compound & symmetry & case & functional & remark & result & experiment \\
\hline
Al2GeSe & I-42d & - & PBEsol & - & calculated minimum direct band gap 1.299 eV & - \\
Rb2CaCdSb2 & Ibam & - & r2SCAN+rVV10 & - & mean Bader atomic volume of rubidium 32.7 Å3; mean Bader atomic volume of calcium 16.1 Å3; mean Bader atomic volume of cadmium 25.4 Å3; mean Bader atomic volume of antimony 56.3 Å3 & - \\
Y3RuPd2 & P4/mmm & - & r²SCAN & - & PDOS(E_F) of yttrium 4d orbitals per eV per atom of Y 0.47; PDOS(E_F) of ruthenium 4d orbitals per eV per atom of Ru 0.30; PDOS(E_F) of palladium 4d orbitals per eV per atom of Pd 0.14 & - \\
SrCu2Si & R-3m & - & r²SCAN & - & bulk modulus 70 GPa & - \\
Na2HfSi2O7 & P-1 & Hf_{Na} center, atomic position 2i: 0.26, 0.15, 0.51 & HSE06 & - & transition level ε(+2/+3) measured from the VBM 4.20 eV; transition level ε(+2/+3) measured down from the CBM 2.28 eV; transition level ε(+1/+2) measured from the VBM 5.03 eV; transition level ε(+1/+2) measured down from the CBM 1.45 eV; transition level ε(0/+1) measured from the VBM 5.54 eV; transition level ε(0/+1) measured down from the CBM 0.94 eV & - \\
KCdUCl6 & P-31c & - & r2SCAN+U & - & formation energy relative to the convex hull 42 meV/atom; density 3.47 g/cm^3 & - \\
KNa3Np2S6 & C2/m & - & r²SCAN & - & net magnetization 0.00 μB/atom & - \\
w-aluminum nitride & - & (B_{Al}–Vac_{N}) defect complex & HSE06 & B_Al–v_N(-3) can rearrange into a lower defect; B_Al–v_N can rearrange into a lower defect & total magnetization for charge state q = -3 0 μ_B & - \\
triclinic CaGe2O5 & - & at p = 3 GPa & rigid-ion Morse (force field) & - & volume per atom 11.4 A^3/atom & CaGe2O5 (P-1) at ambient pressure: volume = 11.35 Å³/atom (diffraction) \\
argutite (germanium oxide) & - & - & BLYP & - & elastic stiffness constant C33 473 GPa; elastic stiffness constant C44 120 GPa; elastic stiffness constant C66 206 GPa & C33 = 599.4 GPa (single crystal, ultrasonics), C44 = 161.5 GPa (rutile structure, 298 K), C66 = 258.4 GPa (single crystal, ultrasonics) \\
cubic Li2AgSb (110)/cubic Si (110) stack, fit 3 & - & - & r2SCAN+rVV10 & - & W_sep 1.66 J/m²; shortest interfacial contact distance 2.55 Å; interfacial dipole shift -0.663 eV & - \\
glassy AlMgSrON (29.7 at.% Al, 11.2 at.% Mg, 7.8 at.% Sr, 27.2 at.% O and 24.1 at.% N) & - & - & r2SCAN+rVV10 & a learned potential made the glass & specific heat capacity in the harmonic approximation at 100 K 0.227 J/(g K); specific heat capacity in the harmonic approximation at 150 K 0.375 J/(g K); specific heat capacity in the harmonic approximation at 200 K 0.501 J/(g K); specific heat capacity in the harmonic approximation at 250 K 0.601 J/(g K); specific heat capacity in the harmonic approximation at 300 K 0.679 J/(g K); specific heat capacity in the harmonic approximation at 400 K 0.783 J/(g K) & - \\
Ce2Te4O11 & C2/c & - & r2SCAN+U & - & calculated band gap 1.49 eV & - \\
ScNiZnIn & F-43m & - & r²SCAN & - & occupation n_3d per Sc atom 2.2; centroid of the occupied Sc 3d PDOS (E_F = 0) -1.94 eV; occupation n_3d per Ni atom 9.0; centroid of the occupied Ni 3d PDOS (E_F = 0) -1.55 eV; occupation n_3d per Zn atom 9.9; centroid of the occupied Zn 3d PDOS (E_F = 0) -7.85 eV & - \\
TiMnCo2Rh2Al2 & P-4m2 & - & r²SCAN & - & mean net atomic charge of Ti from Bader analysis 1.46 e; mean net atomic charge of Mn from Bader analysis 0.67 e; mean net atomic charge of Co from Bader analysis -0.82 e; mean net atomic charge of Rh from Bader analysis -2.08 e; mean net atomic charge of Al from Bader analysis 1.84 e & - \\
Sr4SnTe5 & I4/mmm & - & HSE06 + SOC & - & relaxation-time-normalized electrical conductivity of the undoped crystal at 600 K 0.00029 ×10¹⁸ per Ω m s; relaxation-time-normalized electrical conductivity of the undoped crystal at 900 K 0.014 ×10¹⁸ per Ω m s & - \\
VAl5 & P6322 & (10-10) surface, 12.6 Å film & PBEsol & - & net magnetization 0.14 μB/atom & - \\
cobalt orthoborate & P21212 & - & r2SCAN+U & - & energy offset ΔE to the next same-spin valence band 0.00 eV & - \\
Ta3Mo(PO4)6 & R3 & - & r2SCAN+U & - & volume per atom 14.3 A^3/atom & - \\
CuCd2InSe4 & Cm & - & HSE06 & - & calculated minimum direct band gap 0.66 eV & CuCd2InSe4 (alloy, F-43m): band gap = 1.05 eV \\
CaCo2O4 & I41/a & - & r2SCAN+U & - & E_form -1.78 eV atom⁻¹ & - \\
Hg3O(AsO4) & P21/c & - & r²SCAN & - & volume per atom 15.9 A^3/atom & - \\
Bi2Cu(SeO3)4 & P21/c & - & r²SCAN & - & bulk modulus 41 GPa & - \\
amorphous HfSiO4 & - & V on Hf's site & HSE06 & this method missed its lab check; a learned potential made the glass & spread (1σ) across sites of the vertical defect level above E_v for charge +1 to 0 0.48 eV; spread (1σ) across sites of the vertical defect level above E_v for charge 0 to +1 0.41 eV; spread (1σ) across sites of the vertical defect level above E_v for charge 0 to -1 0.30 eV; spread (1σ) across sites of the vertical defect level above E_v for charge -1 to 0 0.51 eV; spread (1σ) across sites of the vertical defect level above E_v for charge -1 to -2 0.45 eV; spread (1σ) across sites of the vertical defect level above E_v for charge -2 to -1 0.48 eV & - \\